Computed values

Ba<sub>2</sub>CuZn<sub>2</sub>P<sub>3</sub> (space group P6<sub>3</sub>/mmc, #194) / DFT (r2SCAN) / optical dielectric constant 10.9 / ε<sub>0</sub> − ε<sub>∞</sub> 9.04 / index of refraction 3.30 / optical birefringence 0.270 / normal-incidence reflectivity from ε<sub>∞</sub> 0.286 / α<sub>el</sub> 33.1 Å³ per formula unit
Y2Zr2O7 (space group Ama2) / DFT (r2SCAN) / optical dielectric constant 4.37 / minimum optical phonon frequency at q = 0 71 cm^-1 / highest phonon frequency at Γ with the non-analytical term correction 793 cm^-1 / average frequency of the IR-active modes 182 cm^-1 / smallest principal static dielectric constant 23.7
SrYAgTe<sub>2</sub>Se (space group Cmcm, #63) / r2SCAN and r2SCAN+rVV10 / optical dielectric constant 7.77 / ε<sub>0</sub> − ε<sub>∞</sub> 8.35 / index of refraction 2.79 / optical birefringence 0.085 / normal-incidence reflectivity from ε<sub>∞</sub> 0.223 / α<sub>el</sub> 28.3 Å³ per formula unit
orthorhombic SiAs2 (space group Pbam) / r2SCAN and r2SCAN+rVV10 / optical dielectric constant 10.3 / ε<sub>0</sub> − ε<sub>∞</sub> 0.59 / index of refraction 3.20 / optical birefringence 0.459 / normal-incidence reflectivity from ε<sub>∞</sub> 0.275 / α<sub>el</sub> 12.6 Å³ per formula unit
Ba<sub>2</sub>ZrMoO<sub>6</sub> (space group I4/mmm, #139) / r2SCAN+U and HSE06 / optical dielectric constant 5.10 / ε<sub>0</sub> − ε<sub>∞</sub> 27.7 / index of refraction 2.26 / optical birefringence 0.007 / normal-incidence reflectivity from ε<sub>∞</sub> 0.149 / α<sub>el</sub> 19.6 Å³ per formula unit
lead sulfite (space group Pnma, #62) / DFT (r2SCAN) / optical dielectric constant 4.15 / ε<sub>0</sub> − ε<sub>∞</sub> 23.1 / index of refraction 2.04 / optical birefringence 0.020 / normal-incidence reflectivity from ε<sub>∞</sub> 0.117 / α<sub>el</sub> 9.07 Å³ per formula unit; vs observed: PbSO3 (P21/m): refractive index 2.052 (at 589 nm, immersion liquids)
Ag2CdSiSe2S2 (space group C2) / DFT (r2SCAN) / optical dielectric constant 6.47 / ε<sub>0</sub> − ε<sub>∞</sub> 3.20 / index of refraction 2.54 / optical birefringence 0.054 / normal-incidence reflectivity from ε<sub>∞</sub> 0.190 / α<sub>el</sub> 29.4 Å³ per formula unit
Bi3O3(AsO4) (space group R3m) / DFT (r2SCAN) / optical dielectric constant 4.96 / ε<sub>0</sub> − ε<sub>∞</sub> 20.5 / index of refraction 2.23 / optical birefringence 0.113 / normal-incidence reflectivity from ε<sub>∞</sub> 0.145 / α<sub>el</sub> 23.2 Å³ per formula unit
cubic cadmium fluoride / DFT (r2SCAN) / optical dielectric constant 2.65 / ε<sub>0</sub> − ε<sub>∞</sub> 5.25 / index of refraction 1.63 / optical birefringence 0.000 / normal-incidence reflectivity from ε<sub>∞</sub> 0.057 / α<sub>el</sub> 3.31 Å³ per formula unit; vs observed: electronic permittivity 2.4 (fluorite, 80 K), refractive index 1.5726 (at 632.8 nm)
Sn2TeS6 (space group P-31m) / r2SCAN and r2SCAN+rVV10 / optical dielectric constant 9.01 / ε<sub>0</sub> − ε<sub>∞</sub> 23.6 / index of refraction 3.00 / optical birefringence 0.899 / normal-incidence reflectivity from ε<sub>∞</sub> 0.250 / α<sub>el</sub> 37.2 Å³ per formula unit
InAlAs<sub>2</sub> (space group R3m, #160) / r2SCAN and r2SCAN+rVV10 / optical dielectric constant 9.81 / ε<sub>0</sub> − ε<sub>∞</sub> 2.39 / index of refraction 3.13 / optical birefringence 0.021 / normal-incidence reflectivity from ε<sub>∞</sub> 0.266 / α<sub>el</sub> 18.0 Å³ per formula unit
Ba<sub>2</sub>MoF<sub>8</sub> (space group C2/m, #12) / r2SCAN+U and HSE06 (remark: has imaginary modes) / optical dielectric constant 2.21 / index of refraction 1.49 / optical birefringence 0.055 / normal-incidence reflectivity from ε<sub>∞</sub> 0.038 / α<sub>el</sub> 13.8 Å³ per formula unit / maximum polar-mode LO frequency ω<sub>LO</sub> 654 cm^-1
rock salt barium selenide / PBE0 / optical dielectric constant 4.62; vs observed: electronic permittivity 4.9 (rock-salt)
chalcopyrite magnesium germanium arsenide / DFT (r2SCAN) / optical dielectric constant 10.0 / ε<sub>0</sub> − ε<sub>∞</sub> 2.09 / index of refraction 3.17 / optical birefringence 0.146 / normal-incidence reflectivity from ε<sub>∞</sub> 0.270 / α<sub>el</sub> 17.7 Å³ per formula unit
Cs2WBr6 (space group Fm-3m) / hybrid DFT (HSE06) / optical dielectric constant 3.54 / index of refraction 1.88 / optical birefringence 0.000 / normal-incidence reflectivity from ε<sub>∞</sub> 0.094 / α<sub>el</sub> 33.3 Å³ per formula unit
SrGa2Se4 (space group Cccm) / hybrid DFT (HSE06) / optical dielectric constant 5.66 / index of refraction 2.38 / optical birefringence 0.289 / normal-incidence reflectivity from ε<sub>∞</sub> 0.167 / α<sub>el</sub> 27.0 Å³ per formula unit